A copper-for-gold substitution in AuMg₃ (P6₃cm) (on 1 of 6 sublattice sites) was studied in HSE06 hybrid DFT, where its average DOS within approximately ±0.4 eV of the Fermi level equals 0.267 states/eV per atom.
Zr3AgO (Pm-3m) was studied in r2SCAN meta-GGA, where its μ_0M equals 0.049 T and its spin polarisation P(E_F) equals 22 %.
Zr2ZnGe (P4/mmm) was studied in DFT (PBEsol), where its atomic volume equals 18 Å³ per atom.
Within r²SCAN+rVV10, a CdSiAs₂(110)/AgAlS₂(110) stack (remark: this method missed its lab check) is found to have a hole barrier from CdSiAs₂ into AgAlS₂ of 0.78 eV and an electron barrier from AgAlS₂ into CdSiAs₂ of -0.62 eV.
InYbTlTe₃ (Cmcm) was studied in r²SCAN+rVV10, where its total spin moment (SOC included) equals 0.08 μB per formula unit.
Within r²SCAN shifted to the HSE06 gap, AgCa₂F₆ (P4₂/mnm) is found to have a calculated absorption onset energy minus bandgap of 0.00 eV, an optical absorption edge at 10 μm⁻¹ (direct transitions only) of 3.28 eV, a direct contribution to the absorption coefficient at 589 nm of 0.00 per μm and an ideal solar conversion efficiency of a 0.5 micron thick PV cell without phonon-assisted absorption of 2.5 %.
Within DFT (PBEsol), Sr2SeS2 (C2/m) is found to have a lowest zone-centre optic mode frequency (negative when imaginary) of 76.23 cm-1.
Within r²SCAN+rVV10, BiAuPtBaSb (P2₁/m) is found to have a width of the hyperbolic frequency range of 0.00 eV and an interband ε_2 averaged over 800–2500 nm of 30.
Within r²SCAN+rVV10 with HSE06 band edges, monolayer MoSSe (Se side down) on Pd(111) (remark: this method failed a lab check: a barrier's change between two contacts, against spectra) is found to have an electron injection barrier of 1.142 eV and a hole injection barrier of 0.806 eV.
In₂Ni₉Pr (P4/mbm) was studied in r2SCAN meta-GGA, where its modulus of rigidity (G) equals 67 GPa and its Young's modulus (Y) equals 174 GPa.
Within r2SCAN meta-GGA, CoLa₃Sr (Cmmm) is found to have a size of the Co NMR quadrupolar coupling C_Q of 21.9 MHz and a highest zero-field quadrupole resonance frequency of the Co nuclei of 4.43 MHz.
Within r²SCAN+rVV10, CdMg₂TeSe₂ (Cmc2₁) is found to have a Mg-site V_zz of 0.47 ×10²¹ V/m², a quadrupole asymmetry parameter for magnesium of 0.04, a size of the Mg NMR quadrupolar coupling C_Q of 2.26 MHz, a highest zero-field quadrupole resonance frequency of the Mg nuclei of 0.678 MHz, a Cd-site V_zz of 1.00 ×10²¹ V/m² and a quadrupole asymmetry parameter for cadmium of 0.91.
Electrons in SiAsS (P-1) was studied in r²SCAN+SOC, where its maximum power factor divided by relaxation time at 300 K equals 9.5 ×10¹⁰ W/(m K² s), its maximum power factor divided by relaxation time at 600 K equals 24 ×10¹⁰ W/(m K² s) and its maximum power factor divided by relaxation time at 900 K equals 45 ×10¹⁰ W/(m K² s).
Within r2SCAN meta-GGA, Na₂H₂Se (C2/c) is found to have a size of the H NMR quadrupolar coupling C_Q of 0.209 MHz, a highest zero-field quadrupole resonance frequency of the H nuclei of 0.157 MHz, a Se-site V_zz of -0.78 ×10²¹ V/m² and a quadrupole asymmetry parameter for selenium of 0.13.
In₇Mg₂Sr₃ (R-3m) was studied in r2SCAN meta-GGA, where its ε′(633 nm) equals -11 and its imaginary dielectric function ε_2(633 nm) equals 18.
Within r²SCAN+U, Mn₃AsO₈H₄ (Pnma) is found to have an arsenic 4p occupation number per atom of 1.2, a DOS-weighted average of E − E_VBM over occupied As 4p states of -6.05 eV, an oxygen 2p occupation number per atom of 5.1 and a DOS-weighted average of E − E_VBM over occupied O 2p states of -4.22 eV.
Within r2SCAN meta-GGA, In₂RaO₄ (P2₁/m) is found to have a valence-band separation E_v1 − E_v2 of 0.00 eV.
Within r²SCAN+rVV10, WSe₂ (P6₃mc) is found to have an atomic volume of 21 Å³ per atom. When WSe2 (P63/mmc) is measured, the volume is 20.15 Å³/atom (diffraction).
the Al₂Te₃(1 0 0) surface (I-42d) was studied in r2SCAN meta-GGA, where its surface energy equals 0.2 J/m².
Zn₂CdO₃ (Cc) was studied in r2SCAN meta-GGA, where its magnetic moment equals 0.0 Bohr magnetons per atom.
Ga₂Mg₂Se₅ (P-3m1) was studied in r²SCAN+D4, where its atomic volume equals 23 Å³ per atom.
Within PBEsol+DMFT at 600 K with a fixed double counting, paramagnetic, NaCoAs (P4/nmm) (double counting: fixed, bands: pbesol, kelvin: 600) is found to have a gap in the paramagnetic DMFT spectral function of 0.0 eV, a DMFT mass renormalization of 1.52, a linear specific-heat coefficient γ (DMFT, per f.u.) of 13.9 mJ/(mol K²), a largest long-lived local moment along one axis in paramagnetic DMFT of 0.36 Bohr magnetons and a largest single-axis instantaneous local moment from dynamical mean-field theory of 1.48 Bohr magnetons.
Fm-3m NaF(100) on Fm-3m CaTe(100), fit 2 was studied in r²SCAN+rVV10 with HSE06 band edges, where its hole barrier from NaF into CaTe equals -5.65 eV and its electron barrier from CaTe into NaF equals 1.16 eV.
Within r²SCAN+rVV10, ScGaTe3 (Pnma) is found to have a bulk modulus of 26.2 GPa.
An aluminum-for-magnesium substitution in MgP₂O₆ (C2/c) (4c position, (x, y, z) = (0.25, 0.25, 0), growth chemical potentials minimizing the defect's E_form) was studied in r²SCAN with HSE06 band edges (remark: further charges may be stable), where its energy of defect formation with the Fermi level at the gap centre equals 0.72 eV.
Within r²SCAN+D4, ScI₂ (P-3m1) is found to have an exfoliation energy of 10.8 meV/Å².
Within r²SCAN+rVV10, melt-quenched amorphous Hf₀.₆₉Sr₀.₃₁Ox (remark: a learned potential made the glass) is found to have a mass density ρ_m of 7.64 g/cm^3.
the InCu(1 0 0) surface (Pnma) was studied in RPBE, where its surface energy equals 0.5 J/m².
A sheet of HfSSe was studied in DFT (PBEsol), where its ionisation energy equals 5.7 eV.
Within r²SCAN+SOC, electrons in SnGaCuSe₄ (I-4) (remark: The undoped crystal's own electrons and holes change the coefficient by 10 μV/K or more up to 10¹⁸ per cm³ at 900 K, and the second set's often at heavier doping and lower temperature too. Those values hang on the gap, and on giving electrons and holes the same relaxation time. r2SCAN usually makes a gap too narrow. HSE06 gives these bands a gap of 1.31 eV) is found to have a Seebeck coefficient (1e+18 cm⁻³ doping, 300 K) of -245 μV K⁻¹, a Seebeck coefficient (1e+19 cm⁻³ doping, 300 K) of -93 μV K⁻¹ and a Seebeck coefficient (1e+20 cm⁻³ doping, 300 K) of -60 μV K⁻¹.
Within r2SCAN meta-GGA, elpasolite AlNaK₂F₆ is found to have a ratio of bulk to shear moduli (K/G) of 1.61, a speed of longitudinal sound waves of 5.71 km/s, a shear wave velocity of 3.33 km/s, a mean sound velocity v_m of 3.69 km/s, a Debye temperature of 465 K and a κ_ph,min of 1.2 W m⁻¹ K⁻¹.
A sheet of Ga₃TeSeS was studied in DFT (PBEsol) (remark: doubtful), where its E_vac − E_CBM equals 3.8 eV.